{"compound": "chalcopyrite ZnGeP2", "space_group": "I-42d", "method": "QSGW with the vertex", "quasiparticle band gap from QSGW including vertex corrections [eV]": 2.09, "minimum vertical gap Eg,dir at the vertex-corrected QSGW level [eV]": 2.18, "expt.": "band gap 2.2 eV, smallest direct gap 2.37 eV (chalcopyrite, 298 K)"}
{"compound": "CaSnN2", "space_group": "R-3m", "method": "QSGW with the vertex", "quasiparticle band gap from QSGW including vertex corrections [eV]": 3.20, "minimum vertical gap Eg,dir at the vertex-corrected QSGW level [eV]": 3.27, "expt.": "band gap 2.3 eV (UV-vis diffuse reflectance)"}